First-principles data

r2SCAN meta-GGA gives KNa2SnF8 (space group P2/m) a quadrupole coupling size (Na) of 2.65 MHz, a highest NQR line (Na) of 1.33 MHz, a field gradient Vzz (Sn) of 2.93 ×10²¹ V/m² and a field gradient's asymmetry (Sn) of 0.84. r2SCAN meta-GGA predicts that the Nb-Ni-Ru-Ir compound NbNiRuIr (space group Pmmm) has a quadrupole coupling size (Ni) of 4.05 MHz, a highest NQR line (Ni) of 2.05 MHz, a field gradient Vzz (Ru) of 5.95 ×10²¹ V/m², a quadrupole coupling size (Ru) of 66.2 MHz and a highest NQR line (Ru) of 19.1 MHz. r2SCAN meta-GGA predicts that the lanthanum nickel indium antimonide La2Ni4InSb3 (space group P-4m2) has a quadrupole coupling size (In) of 234 MHz and a highest NQR line (In) of 39.0 MHz. r²SCAN+rVV10 gives the barium nickel scandium selenide BaNiScSe3 (space group P-1) a quadrupole coupling size (Ni) of 20.7 MHz, a highest NQR line (Ni) of 10.5 MHz, a field gradient Vzz (Sc) of -1.04 ×10²¹ V/m², a field gradient's asymmetry (Sc) of 0.55, a quadrupole coupling size (Sc) of 5.54 MHz and a highest NQR line (Sc) of 1.15 MHz. r²SCAN+rVV10 predicts that MnGeSe3 (space group P21/m) has a quadrupole coupling size (Ge) of 7.15 MHz and a highest NQR line (Ge) of 1.18 MHz. r2SCAN meta-GGA gives the Mg-Zr-Pt compound Mg2ZrPt5 (space group I4/mmm) a quadrupole coupling size (Zr) of 15.5 MHz and a highest NQR line (Zr) of 4.66 MHz. r2SCAN meta-GGA predicts that the Sc-Hf-Ru compound ScHf2Ru3 (space group P4/mmm) has a quadrupole coupling size (Hf) of 78.0 MHz and a highest NQR line (Hf) of 16.7 MHz. r²SCAN+rVV10 predicts that C7H5MgNO5 (space group P21/c) has a quadrupole coupling size (Mg) of 2.05 MHz and a highest NQR line (Mg) of 0.575 MHz. r2SCAN meta-GGA predicts that CaB2TeO6 (space group R-3) has a quadrupole coupling size (B) of 2.59 MHz, a highest NQR line (B) of 1.29 MHz, a field gradient Vzz (Te) of 0.82 ×10²¹ V/m², a field gradient's asymmetry (Te) of 0.00, a field gradient Vzz (O) of -7.10 ×10²¹ V/m² and a field gradient's asymmetry (O) of 0.96. r2SCAN meta-GGA gives Th(AsO4)F (space group C2/m) a quadrupole coupling size (As) of 45.2 MHz, a highest NQR line (As) of 24.2 MHz, a field gradient Vzz (F) of 3.13 ×10²¹ V/m² and a field gradient's asymmetry (F) of 0.51. r2SCAN meta-GGA predicts that the sodium chromium uranium sulfide Na2Cr2US6 (space group C2/m) has a quadrupole coupling size (Cr) of 2.38 MHz and a highest NQR line (Cr) of 1.19 MHz. r²SCAN+U gives TiMoF6 (space group C2/m) a quadrupole coupling size (Mo) of 2.03 MHz and a highest NQR line (Mo) of 0.610 MHz. r2SCAN meta-GGA predicts that Ca2(HF)2(AsF6)(HF2)2F (space group P4322) has a quadrupole coupling size (As) of 10.9 MHz and a highest NQR line (As) of 5.91 MHz. r2SCAN meta-GGA predicts that CsSr(CO3)2 (space group C2/c) has a quadrupole coupling size (Sr) of 22.1 MHz, a highest NQR line (Sr) of 3.64 MHz, a field gradient Vzz (C) of 2.94 ×10²¹ V/m² and a field gradient's asymmetry (C) of 0.11. r2SCAN meta-GGA gives the Hf-Ni-Ir compound HfNi2Ir (space group P4/mmm) a quadrupole coupling size (Ni) of 6.03 MHz and a highest NQR line (Ni) of 3.10 MHz. r2SCAN meta-GGA gives the Sc-Mg-Fe compound Sc2Mg2Fe (space group I4/mmm) a quadrupole coupling size (Mg) of 1.38 MHz, a highest NQR line (Mg) of 0.414 MHz, a field gradient Vzz (Fe) of 1.21 ×10²¹ V/m² and a field gradient's asymmetry (Fe) of 0.00. r2SCAN meta-GGA gives perovskite CaTiO3 (space group Pnma) a quadrupole coupling size (Ti) of 3.28 MHz and a highest NQR line (Ti) of 0.652 MHz. r2SCAN meta-GGA predicts that YScInAl (space group P4mm) has a quadrupole coupling size (Al) of 0.257 MHz and a highest NQR line (Al) of 0.077 MHz. r²SCAN+rVV10 predicts that the potassium thallium zirconium bromide KTlZrBr6 (space group P-31c) has a quadrupole coupling size (Br) of 95.6 MHz and a highest NQR line (Br) of 51.8 MHz. Experiment gives BaCrO4 (Pnma) a quadrupole coupling of 4.9 MHz (for Cr, for ⁵³Cr, at room temperature, by nuclear magnetic resonance, on a powder). r2SCAN meta-GGA gives BaCrO4 (space group Pnma) a quadrupole coupling size (Cr) of 5.59 MHz and a highest NQR line (Cr) of 2.81 MHz. r²SCAN+U predicts that SrCrAsO6 (space group P312) has a quadrupole coupling size (Cr) of 37.2 MHz, a highest NQR line (Cr) of 18.6 MHz, a field gradient Vzz (As) of 0.06 ×10²¹ V/m², a field gradient's asymmetry (As) of 0.00, a quadrupole coupling size (As) of 0.454 MHz and a highest NQR line (As) of 0.227 MHz. r²SCAN+rVV10 gives La3GeSb (space group Cmcm) a quadrupole coupling size (Sb) of 103 MHz and a highest NQR line (Sb) of 29.5 MHz. r²SCAN+U predicts that the cobalt titanium oxide CoTi2O5 (space group C2/c) has a quadrupole coupling size (Ti) of 8.56 MHz and a highest NQR line (Ti) of 1.76 MHz. r2SCAN meta-GGA gives the Sc-Mg-Pd compound Sc2MgPd (space group P4/mmm) a quadrupole coupling size (Mg) of 2.53 MHz, a highest NQR line (Mg) of 0.760 MHz, a field gradient Vzz (Pd) of -3.39 ×10²¹ V/m², a field gradient's asymmetry (Pd) of 0.00, a quadrupole coupling size (Pd) of 54.1 MHz and a highest NQR line (Pd) of 16.2 MHz. r²SCAN+U predicts that the sodium magnesium cobalt oxide Na3Mg2CoO6 (space group C2/m) has a quadrupole coupling size (Co) of 177 MHz and a highest NQR line (Co) of 37.8 MHz. r2SCAN meta-GGA gives the potassium zirconium fluoride K2ZrF6 (space group Cmcm) a quadrupole coupling size (Zr) of 35.2 MHz and a highest NQR line (Zr) of 9.67 MHz. r²SCAN+rVV10 gives C12H8CuN8NiO4 (space group C2/c) a quadrupole coupling size (Ni) of 2.33 MHz and a highest NQR line (Ni) of 1.16 MHz. r2SCAN meta-GGA gives KZnP (space group P63/mmc) a quadrupole coupling size (Zn) of 42.4 MHz, a highest NQR line (Zn) of 12.7 MHz, a field gradient Vzz (P) of -1.67 ×10²¹ V/m² and a field gradient's asymmetry (P) of 0.00. r2SCAN meta-GGA gives Zr2TiN (space group Immm) a quadrupole coupling size (Ti) of 53.2 MHz, a highest NQR line (Ti) of 11.4 MHz, a field gradient Vzz (N) of -1.79 ×10²¹ V/m², a field gradient's asymmetry (N) of 0.20, a quadrupole coupling size (N) of 0.883 MHz and a highest NQR line (N) of 0.707 MHz. r²SCAN+rVV10 gives C15H10BrClO2S (space group P-1) a quadrupole coupling size (Br) of 554 MHz, a highest NQR line (Br) of 277 MHz, a field gradient Vzz (Cl) of 35.4 ×10²¹ V/m², a field gradient's asymmetry (Cl) of 0.07, a quadrupole coupling size (Cl) of 70.0 MHz and a highest NQR line (Cl) of 35.0 MHz. r2SCAN meta-GGA gives Zr4CoAl (space group I422) a quadrupole coupling size (Co) of 2.92 MHz, a highest NQR line (Co) of 0.626 MHz, a field gradient Vzz (Al) of 1.17 ×10²¹ V/m², a field gradient's asymmetry (Al) of 0.00, a quadrupole coupling size (Al) of 4.15 MHz and a highest NQR line (Al) of 1.25 MHz. r²SCAN+rVV10 predicts that CsRbPb2Bi2 (space group Imm2) has a quadrupole coupling size (Bi) of 607 MHz and a highest NQR line (Bi) of 98.9 MHz.